r2SCAN+U run on CoBaLiF6 [No. 14] finished: E_f = -3.1 eV/atom
hybrid DFT (HSE06) run on BiSb3Te6 [No. 8], Pb_Bi center finished: charge-state transition level (0/-1) referenced to the VBM = 0.00 eV, charge-state transition level (0/-1) under the CBM = 0.52 eV
vdW-DF3-opt2 run on NiCo2W [No. 123], W_Ni^0 center, 32-atom simulation cell finished: D(E) averaged from about 0.4 eV below to about 0.4 eV above E_F = 0.806 states/eV per atom
HSE06 with spin-orbit coupling run on WCaSr2O6 [No. 14], geometry optimized with r2SCAN finished: calculated minimum direct energy gap = 4.65 eV [experimental value: band gap 3.6 eV (powder, diffuse reflectance)]
DFT-LDA run on half-Heusler PbPtZr finished: E_f = -0.8 eV/atom
r2SCAN+SOC run on C4H10N8O8 [No. 14] finished: spin splitting ΔE_VB = 0.00 meV, linear-in-k valence-band spin-splitting parameter = 0.00 eV Å, conduction-band spin splitting = 0.00 meV, conduction-band spin-splitting coefficient α = 0.00 eV Å
HSE06+BSE run on BiGaF6 [R-3] finished: binding energy of the first direct exciton = 1.280 eV, excitation energy of the lowest-lying bright excitonic state = 5.309 eV, refractive index at 589 nm including excitonic effects = 1.704
hybrid DFT (HSE06) run on VWHfN3 [No. 44] (remark: doubtful: a missing or small moment may come from starting with too little spin, or none) finished: E_f = -0.9 eV/atom
PET-OMAD-S (machine-learned potential) run on HfYGe [No. 129] finished: arithmetic mean of the Voigt and Reuss shear moduli = 46.44 GPa, Hill-averaged Young's modulus = 117.9 GPa, elastic tensor component C11 = 130.7 GPa, elastic tensor component C12 = 82.63 GPa, elastic tensor component C13 = 44.81 GPa, elastic tensor component C33 = 162.7 GPa
DFT (r2SCAN) run on CaSr3Ge2 [No. 72] finished: ε_∞ = 12.0, ε_ionic = 24.0, refractive index (RI) = 3.47, birefringence magnitude = 0.187, reflectance in the transparent region below the gap = 0.305, electronic dipole polarizability = 38.5 Å³ per formula unit
r2SCAN+SOC run on MoMgO4 [No. 15], p-type conduction finished: absolute Seebeck coefficient S(T = 300 K) at doping level N = 1e+18 cm⁻³ = 617 μV K⁻¹, absolute Seebeck coefficient S(T = 300 K) at doping level N = 1e+19 cm⁻³ = 419 μV K⁻¹, absolute Seebeck coefficient S(T = 300 K) at doping level N = 1e+20 cm⁻³ = 221 μV K⁻¹, absolute Seebeck coefficient S(T = 300 K) at doping level N = 1e+21 cm⁻³ = 54 μV K⁻¹
r2SCAN with HSE06 band edges run on Sr3Ge2B6O16 [No. 2], B_Ge center (remark: further charges may be stable) finished: unpaired-spin count for q = 0 = 1, unpaired-spin count for q = -1 = 0.00
DFT (r2SCAN) run on Ba2Al2Ge2P [C2/m] finished: L* value = 67, a* (CIELAB colour) = 1, yellowness (b*) = -4, C* (CIELAB color) = 4
hybrid DFT (HSE06) run on NiPd3PtFe5(110) surface [No. 99], slab thickness = 5.6 Å (remark: doubtful: it includes the strain energy of another functional's geometry) finished: surface energy σ = 1.6 J/m^2
r2SCAN+U run on NiFe3Sn2P6O24 [No. 146] finished: spin splitting between the valence band edges = 1.64 eV, energy separation between the spin-up and spin-down conduction band minima = 0.18 eV
DFT (r2SCAN) run on α-Ti [No. 194], Mg_Ti center, 1 of 36 replaced finished: length of lattice vector a = 2.939 Å, c = 4.647 Å, average nearest-neighbor distance at the 12-coordinate dopant site = 2.928 Å, relative change in volume per atom = 0.412 %
HSE06 with spin-orbit coupling run on HgCs2Se2 [No. 55], r2SCAN+rVV10 optimized structure finished: calculated bandgap energy = 2.8 eV [experimental value: optical gap 3.0 eV (at an unstated temperature, by diffuse reflectance, on a powder)]
DFT (r2SCAN) run on Zr2Mg(10-11) surface [No. 166], outermost layer Zr, subsurface Mg finished: average surface stress (f_xx + f_yy)/2 (positive in tension) = 0.7 N/m
DFT (r2SCAN) run on FeNaSe2 [No. 70] finished: ρ = 3.75 g cm⁻³, energy relative to the most stable decomposition products = 33 meV per atom, E_coh = 3.46 eV/atom
DFT (PBEsol) run on Ga4Al3P3As4 [R3m], neutral P interstitial, 42-atom cell, from the pure elements (remark: doubtful: it relaxed to a cell whose proportions differ from the given one's by over 8%) finished: defect formation enthalpy ΔH_f = 2.7 eV
DFT (PBEsol) run on FeAlSe3 [Cmc21] finished: D(E) averaged from about 0.2 eV below to about 0.2 eV above E_F = 0.393 states/eV per atom, spin polarisation of the electronic states near the Fermi level = -4.14 %, highest spin moment of any atom = 0.679 μB
HSE06+SOC run on Sc2YN3 [No. 164] finished: σ/τ (undoped, 600 K) = 0.0011 ×10¹⁸ per Ω m s, σ/τ (undoped, 900 K) = 0.042 ×10¹⁸ per Ω m s
DFT (r2SCAN) run on Sr2ZnWO6 [P21/c] finished: distance to the convex hull = 0.0 meV per atom, E_coh = 5.72 eV/atom, ρ = 6.92 g cm⁻³, spin-orbit-corrected formation energy per atom = -2.703 eV/atom
r2SCAN shifted to the HSE06 gap run on Ca2La4Ti5O18 [R-3m] finished: ordinary refractive index at 589 nm = 2.34, RI at 589 nm (along c) = 2.30
DFT (r2SCAN) run on Pu2NiRbS4 [No. 63] finished: shortest Ni–S distance = 2.28 Å, shortest Pu–S distance = 2.72 Å, shortest Rb–S distance = 3.31 Å
r2SCAN+SOC run on CdK4As2 [No. 166] (remark: The undoped crystal's own electrons and holes change the coefficient by 10 μV/K or more up to 10¹⁹ per cm³ at 900 K, and the second set's often at heavier doping and lower temperature too. Those values, of which some even have their sign reversed, hang on the gap, and on giving electrons and holes the same relaxation time. r2SCAN usually makes a gap too narrow. HSE06 gives these bands a gap of 1.28 eV) finished: undoped Seebeck coefficient α at 600 K (scattering rate ∝ DOS) = -786 μV K⁻¹, undoped Seebeck coefficient α at 900 K (scattering rate ∝ DOS) = -510 μV K⁻¹
DFT (r2SCAN) run on ZnS [No. 186] finished: ε_∞ = 5.43, ε_ionic = 3.09, refractive index (RI) = 2.33, birefringence magnitude = 0.002, reflectance in the transparent region below the gap = 0.160, electronic dipole polarizability = 5.57 Å³ per formula unit [experimental value: ZnS (phase not stated): electronic permittivity 5.13 (square of refractive index); ZnS (wurtzite, P63mc): size of the birefringence 0.004 (single crystal, at 1400 nm); ZnS (β, F-43m): refractive index 2.4]
DFT (r2SCAN) run on amorphous Ge15.7Ta15.1O69.2 (remark: a learned potential made the glass) finished: static dielectric constant = 11.084
DFT (r2SCAN) run on Sn2RhLa3 [No. 62] finished: DOS at E_F with SOC = 0.14 per eV per atom
GAM run on H4SnNI3 [R3] finished: Debye temperature (elastic) = 94.08 K
WC run on AlTi6Sb2 [No. 189], at the lattice parameters of Ti6SnSb2 finished: D(E) averaged from about 0.2 eV below to about 0.2 eV above E_F = 0.525 states/eV per atom
DFT (r2SCAN) run on Al2SrTeO6 [No. 15] finished: distance to the convex hull = 50 meV per atom, E_coh = 5.49 eV/atom, ρ = 4.35 g cm⁻³, spin-orbit-corrected formation energy per atom = -2.655 eV/atom